Computed values

With r2SCAN, we obtain for the complex formed by substitutional beryllium on the gallium site and substitutional sulfur on the oxygen site in monoclinic Ga2O3 a metastable (+3/+2) defect level above the top of the valence band of 1.25 eV, a metastable (+2/+1) defect level above the top of the valence band of 0.42 eV, a metastable (+1/0) defect level above the top of the valence band of 1.12 eV and a metastable (0/-1) defect level above the top of the valence band of 1.22 eV.
Calculations on K3PaU2As6 (C2/m) with r2SCAN+rVV10 shifted to the HSE06 gap yield a principal refractive index at 589 nm (axis nearly normal to the ab plane) of 2.96, a nb(589 nm) of 4.03 and a 589 nm refractive index along an indicatrix axis inclined at 4° to a of 4.08.
With r2SCAN, we obtain for Ba2Au(PO4)2 (C2/m) a net magnetization of 0.00 Bohr magnetons per atom.
With r2SCAN with HSE06 band edges, we obtain for a missing oxygen atom in CoNbO4 (C2/m) (site 4i at 0.26 0 0.64, in equilibrium with the phases into which the crystal would decompose) (remark: further charges may be stable) a formation energy at the VBM for charge state +1 of 0.69 eV and a formation energy at the VBM for charge state 0 of 2.98 eV.
With r2SCAN, we obtain for Mn2VGa (P4/mmm) a minimum Mn–V interatomic distance of 2.62 Å and a minimum Mn–Ga interatomic distance of 2.66 Å.
Calculations on hydrogen in an interstitial position in Cu2ZnGeTe4 (I-4) (in the growth that favours it most) with r2SCAN+rVV10 with HSE06 band edges yield a formation energy at the VBM for charge state +1 of 1.57 eV and a formation energy at the VBM for charge state -1 of 2.21 eV.
With r2SCAN, we obtain for In(SeO3)(OH) (P-1) a stiffness matrix element C11 of 95.4 GPa, a stiffness matrix element C12 of 24.5 GPa, a stiffness matrix element C13 of 22.4 GPa, a stiffness matrix element C22 of 65.6 GPa, a stiffness matrix element C23 of 29.7 GPa and a stiffness matrix element C33 of 67.4 GPa.
With r2SCAN+rVV10, we obtain for CoPt2Te6 (P-31m) an absorptive part of the interband relative permittivity at 0.5 eV of 15, an absorptive part of the interband relative permittivity at 0.75 eV of 34, an absorptive part of the interband relative permittivity at 1 eV of 30, an absorptive part of the interband relative permittivity at 1.25 eV of 31, an absorptive part of the interband relative permittivity at 1.5 eV of 32 and an absorptive part of the interband relative permittivity at 2 eV of 24.
With HSE06, we obtain for Tl8HgS4 (R-3m) a calculated bandgap energy of 0.00 eV.
With r2SCAN, we obtain for Rb2RhBr2F4 (I4/mmm) a V/N of 22.4 Å³/atom.
With r2SCAN+rVV10, we obtain for Ag2HgSiTeSe3 (Cm) an E above hull of 51 meV per atom, an E_coh of 3.05 eV/atom, a ρ_calc of 6.36 g/cc and a formation enthalpy with spin-orbit coupling of -0.237 eV/atom.
Experimentally, CoPdO2 (R-3m) has a bulk modulus of 224 GPa (3-layer polytype, powder, high-pressure XRD to 10 GPa). With LDA, we obtain for delafossite CoPdO2 a bulk modulus B of 257 GPa.
Calculations on V8MoRu2 (C2/m) with r2SCAN yield a colour parameter L* of 82, an a* value of 0.00, a b* of 2 and a chroma in the CIE L*a*b* colour space of 2.
Calculations on Na3IrF6 (P21/c) with r2SCAN shifted to the HSE06 gap yield a refractive index in the long-wavelength limit of 1.49, an optical dielectric constant of 2.23, a n(589 nm) of 1.50, a zero-frequency electronic birefringence Δn(0) of 0.004, a Δn at 589 nm of 0.004 and a νd of 70.
With r2SCAN+rVV10 with HSE06 band edges, we obtain for a missing selenium atom in CdIn4As4Se (R3m) (in the growth that favours it most) a formation energy at the VBM for charge state +2 of 1.27 eV, a formation energy at the VBM for charge state +1 of 1.52 eV, a formation energy at the VBM for charge state 0 of 1.41 eV and a formation energy at the VBM for charge state -1 of 2.48 eV.
Calculations on a hafnium–oxygen divacancy in ordered Hf0.5Zr0.5O2 (Pc) (an ordered alloy) with PBE0 (remark: the host may rearrange around v_Hf–v_O(+1); the host may rearrange around v_Hf–v_O(0)) yield a (+1/0) defect level above the top of the valence band of 1.83 eV.